DFT results

Calculations on YTe3 [Cmcm, No. 63] with rev-vdW-DF2 yield a mean atomic volume of 29.9 Å³ per atom.
Calculations on As2TeS2 [C2, No. 5] with r2SCAN+rVV10 yield a mean atomic volume of 25.1 Å³ per atom.
Calculations on Na8Rb2Cs2AsP3 [Fmm2, No. 42] with HSE06 hybrid DFT yield a mean atomic volume of 31.5 Å³ per atom.
Calculations on ThC2N4 [Fddd, No. 70] with r2SCAN meta-GGA yield a mean atomic volume of 13.1 Å³ per atom.
Calculations on Cu3Au2Y3 [P-62m, No. 189] with PET-OMat-S (machine-learned potential) yield a mean atomic volume of 20.8 Å³ per atom.
Calculations on ZnSrAsI [R-3m, No. 166] with rVV10 yield a mean atomic volume of 30.5 Å³ per atom.
With r2SCAN meta-GGA, we obtain for Co5Ce2B2 [P63/mmc, No. 194] a mean atomic volume of 12.2 Å³ per atom. In experiments on Co5Ce2B2 (P63/mmc), the volume is 12.58 Å³/atom (diffraction).
With AM05, we obtain for Ag [Im-3m, No. 229] (under an applied pressure of 7.5 GPa) a mean atomic volume of 16.0 Å³ per atom. In the lab, Ag (Fm-3m) at ambient pressure shows a volume of 16.87 Å³/atom (diffraction).